Computed values

PbMgF6 (R-3); r2SCAN; nearest neighbours (Mg–F) 1.98 Å; nearest neighbours (Pb–F) 2.07 Å
Gd2Cu2As3O (P21/m); r2SCAN; volume 17.9 Å³ per atom
(100) PbZr3O7 surface (P2_1/m), outermost layer O, subsurface ZrO, from the bulk band edges; HSE06; surface ionization energy 6.39 eV
ZrPt8 (I4/mmm), at the lattice parameters of WPt8; GFN1-xTB (tight binding); lowest optical phonon at the zone centre (negative if imaginary) 71.36 cm⁻¹
(114) AgIn3P2Te2 surface (P-4m2), outermost layer In, subsurface PTe; r2SCAN+rVV10; tensile surface stress averaged over directions 0.6 N/m
Na3Tl3VCl8 (R-3m); r2SCAN+SOC; spin magnetisation 0.09 T
CuSCN (P63mc), P on S's site; r2SCAN, against HSE06's band edges; defect's acceptor level, above the valence-band top 1.17 eV; defect's deepest level, from the nearer band edge 1.17 eV
Hf3N (P6_322); r2SCAN; bulk modulus 163 GPa
NaAc2WO6 (R-3); r2SCAN+U; electron mass (in the ab plane) 3.7 m_e; electron mass (along c) 2.7 m_e
cubic Y2O3 (Ia-3), interstitial Mn; r2SCAN with HSE06 band edges; zero phonon line (electron capture at charge +3) 3.88 eV; relaxation energy (electron capture at charge +3) 1.75 eV; mean phonon energy (electron capture at charge +3) 58 meV; lower bound on the Huang Rhys factor (electron capture at charge +3) 30.2
InAl7N8 (Cm), CB electrons; r2SCAN+SOC; highest power factor over relaxation time (300 K) 2.2 ×10¹⁰ W/(m K² s); highest power factor over relaxation time (600 K) 6.1 ×10¹⁰ W/(m K² s); highest power factor over relaxation time (900 K) 11 ×10¹⁰ W/(m K² s)
Mn2GeO4 (Imma); r2SCAN; volume 11.3 Å³ per atom
Na2Ti2Sb2O (I4/mmm); r2SCAN; volume 20.5 Å³ per atom [observed: volume = 20.40 Å³/atom (diffraction)]
Co3Al4 (I4/mmm); r2SCAN+SOC; calculated band gap 0.00 eV
WMoS4 (P-6m2), at 300 kelvin; r2SCAN+rVV10; lattice thermal conductivity (a) 150 W/(m K); lattice thermal conductivity (b) 150 W/(m K); lattice thermal conductivity (c) 1.7 W/(m K)
P63/mmc MoSe2(0001) on P63mc CdSe(0001)A; r2SCAN+rVV10; work of separation 0.332 J/m²; shortest distance across 3.25 Å; interface dipole -0.285 eV
AgZnAl (P3m1); r2SCAN; bulk modulus 99 GPa
Mg2TeS (I-42d); r2SCAN+rVV10; electron density of states mass 0.27 m_e; effective density of conduction states at 300 K 3.5e+18 per cm³; distance to the next conduction band 0.00 eV; hole mass 3.2 m_e; hole density of states mass 4.8 m_e; effective density of valence states at 300 K 2.7e+20 per cm³
RhIn5 (Pmma); r2SCAN; states at the Fermi level 0.34 per eV per atom
Sc2GeO5 (C2/c); HSE06; calculated least direct gap 6.18 eV; calculated band gap with spin-orbit coupling 6.18 eV
MgNiIn (Pnma); r2SCAN; unscreened plasma energy of free electrons 4.45 eV; least unscreened plasma energy over polarisations 3.77 eV; lowest plasmon 12.40 eV; plasmonic quality −ε1/ε2 at 633 nm 0.51; sunlight absorbed by an opaque piece 39 %; daylight through a 10 nm film 35 %
BaSr2In2As4 (C2/m); r2SCAN+rVV10; nearest neighbours (In–As) 2.66 Å; nearest neighbours (Sr–As) 3.19 Å; nearest neighbours (Ba–As) 3.28 Å
BaRu2O6 (P-31m), Ba migration by the vacancy mechanism, charge: 2, path: the easiest; r2SCAN on a learned potential's paths; migration barrier 2.15 eV
Ba5S4Se (C2/m); mTASK; hole mass (harmonic mean over directions) 0.931 m_e
Ca2Pd3Au (R-3m); r2SCAN; states at the Fermi level 0.39 per eV per atom
TlBiCdCl6 (P-31c); r2SCAN+rVV10; mean Bader charge (Tl) 0.79 e; mean Bader charge (Bi) 1.76 e; mean Bader charge (Cd) 1.23 e; mean Bader charge (Cl) -0.63 e
C15H8O7S (P-1); r2SCAN+rVV10; electron density of states mass 2.8 m_e; effective density of conduction states at 300 K 1.2e+20 per cm³; distance to the next conduction band 0.41 eV; hole mass 14 m_e; hole density of states mass 12 m_e; effective density of valence states at 300 K 1e+21 per cm³
Ni3Sn-type La3Al (P6_3/mmc); SevenNet-0 (machine-learned potential); volume 30.9 Å³ per atom
vysotskite (PdS) (P42/m), As on S's site; r2SCAN with HSE06 band edges; unpaired electrons (charge +1) 0.00; unpaired electrons (charge 0) 1; unpaired electrons (charge -1) 0.00
TcBr4 (Pbca); r2SCAN+rVV10; electrons per atom (filled shells, Tc 4d) 5.4; band centre from the valence band top (filled shells, Tc 4d) -2.81 eV; electrons per atom (filled shells, Br 4p) 5.2; band centre from the valence band top (filled shells, Br 4p) -2.27 eV
Tb4SiBr6 (Pbam); r2SCAN+rVV10; field gradient Vzz (Si) -0.53 ×10²¹ V/m²; field gradient's asymmetry (Si) 0.17
AgCu7 (Fm-3m); PBEsol; density 9.485 g/cm³; mean distance to the nearest neighbour 2.577 Å; lattice constant a 7.288 Å; mean distance from the Ag site to its 12 nearest neighbours 2.577 Å